Computed values

La4MnOS6 (P63mc), F substituting for O, 1 in 4 / r2SCAN+rVV10 (remark: not the ground state) / net spin magnetic moment per cell 19 Bohr magnetons / largest atomic spin magnetic moment 4.327 Bohr magnetons
K₂SiSeS₂ (C2/m) / r2SCAN+rVV10 / energy separation ΔE to the next valence band 0.17 eV
Cd4Te2SeS (I-42m) / r2SCAN+rVV10 / crystal density 5.56 g/cm3 / energy relative to competing phases 26 meV per atom / energy of cohesion 2.62 eV atom⁻¹
PtSeS (P3m1), at T = 600 K / r2SCAN+rVV10 / wavenumber below which modes carry 50% of the heat in a polycrystal with 100 nm grains 82 cm^-1 / wavenumber below which modes carry 90% of the heat in a polycrystal with 100 nm grains 130 cm^-1
Y2MoSiO8 (I-4) / r2SCAN + SOC / spin-splitting energy ΔE (VB) 10 meV / conduction band spin-splitting energy 0.00 meV
KLi₃FeC₆O₁₂ (C2/c) / DFT-HSE06 / calculated bandgap 2.8 eV
Cu₃KS₂ (C2/m) / vdW-DF3-opt2 / volume per atom 18 Å3/atom [measured: volume 18.23 Å³/atom (diffraction)]
Y6NiSe3S2 (C2/m) / DFT-r2SCAN (remark: metallic, and in good metals electrons carry most of the heat) / Pugh ratio (K/G) 1.53 / vl 5.07 km s⁻¹ / vt 3.00 km s⁻¹ / Debye sound velocity vD 3.32 km s⁻¹ / Debye temperature 347 K / κL,min 0.76 W/(m·K)
LiLaBi2 (P4/nmm) / r2SCAN+rVV10 / average imaginary part of the interband relative permittivity (800–2500 nm) 9.2
Ag₂SrO₄ (I4₁/a) / r2SCAN shifted to the HSE06 gap / calculated absorption threshold measured from the band-gap energy 0.20 eV / E_onset (direct absorption, α = 10/μm) 3.06 eV / direct optical absorption coefficient α at λ = 589 nm 0.00 per μm / limiting efficiency of a 0.5-micrometre-thick solar cell based on the direct absorption spectrum 8.6 %
CoFe₄Nb (F-43m) / DFT-r2SCAN / wavelength of the reflectance dip 460 nm / R_min at the reflectivity dip 51 %
C2H6Cl5TaTe (Cmc21), at 4 GPa / r2SCAN+rVV10 / volume per atom 15 Å3/atom [measured: C2H6Cl5TaTe (Cmc21) at ambient pressure: volume 17.25 Å³/atom (100 K, diffraction)]
barium oxide (BaO) (P6₃/mmc) / DFT-r2SCAN / electron effective mass m* 0.65 m_0 [measured: BaO (phase not stated): electron mass 0.59 m_e (600 K, Hall mobility)]
VSc₃O₄Cl₄ (Fmm2) / LDA+U / magnetic moment 0.2 μ_B/atom
MoLa₆O₁₂ (R-3) / DFT-r2SCAN / frequency of the strongest Raman-active phonon 722 cm^-1 / area % of the strongest Raman peak 28 / Raman efficiency of the strongest peak 410 ×10⁻⁹ per cm per sr / total Raman efficiency S_tot 1500 ×10⁻⁹ per cm per sr / average electronic permittivity εel 4.58
Sr₄As₂O(001) with an InBO₃(10-14) overlayer / r2SCAN+rVV10 with HSE06 band edges / VBM of InBO₃ relative to Sr₄As₂O -2.86 eV / CBM of InBO₃ relative to Sr₄As₂O 0.151 eV